First-principles data

r2SCAN+rVV10 gives Hf₀.₇₂Al₀.₂₈Ox glass (remark: a learned potential made the glass) an isochoric specific heat capacity from harmonic phonons at 500 K of 0.378 J/(g K) and an isochoric specific heat capacity from harmonic phonons at 600 K of 0.393 J/(g K).
r2SCAN+U predicts that Ba4SrU3O12 (C2) has a number of electrons in occupied 5p states per Ba atom of 5.9, a VBM-referenced center of mass of the occupied Ba 5p partial DOS of -13.84 eV, a number of electrons in occupied 6d states per U atom of 1.6, a VBM-referenced center of mass of the occupied U 6d partial DOS of -5.30 eV, a number of electrons in occupied 5f states per U atom of 2.7 and a VBM-referenced center of mass of the occupied U 5f partial DOS of -2.58 eV.
r2SCAN+rVV10 predicts that Y₈Sb₃PTe₄ (R3̄m) has an unscreened free-electron (Drude) plasma energy of 3.62 eV, a minimum principal-axis bare plasma energy ħω_p,min of 3.30 eV, a lowest plasmon energy of 15.68 eV, a solar absorptance of an opaque sample of 62 %, a daylight transmittance of a 10 nm film of 53 % and a width of the hyperbolic region of 0.00 eV.
rVV10 gives C₁₂F₈AuN₅O₃ (C2) a lowest Γ-point phonon frequency excluding acoustic modes (imaginary reported as negative) of 29.70 cm⁻¹.
r2SCAN+rVV10 gives single-layer GaSe/NbC(100) a rigid work of separation of 0.593 J m-2, an out-of-plane spacing between the 2D layer and the electrode of 2.96 Å, a work function Φ of the contact of 3.71 eV and a vacuum level with the sheet relative to that without it of 0.0262 eV.
rSCAN predicts that ZrS (P4/nmm) (+0.8% biaxial strain in the (110) plane) has a volume per atom of 18 A^3/atom. As measured, unstrained ZrS (P4/nmm) has a volume of 19.88 Å³/atom (diffraction).
DFT (r2SCAN) gives EuTeO₃Cl (Pnma) a mean Bader effective charge QB of Eu of 2.16 e, a mean Bader effective charge QB of Te of 2.37 e, a mean Bader effective charge QB of Cl of -0.76 e and a mean Bader effective charge QB of O of -1.26 e.
r2SCAN + SOC gives NiNb₂Se₂S₄ (C2/m) (remark: The undoped crystal's own electrons and holes change the coefficient by 10 μV/K or more up to 10²¹ per cm³ at 300 K, up to 10²¹ at 600 K and up to 10²¹ at 900 K, and the second set's often at heavier doping and lower temperature too. Those values, of which some even have their sign reversed, hang on the overlap, and on giving electrons and holes the same relaxation time. r2SCAN can close a real gap. HSE06 gives these bands no gap) an intrinsic Seebeck coefficient at 300 K of -5 μV K⁻¹, an intrinsic Seebeck coefficient at 600 K of -13 μV K⁻¹ and an intrinsic Seebeck coefficient at 900 K of -17 μV K⁻¹.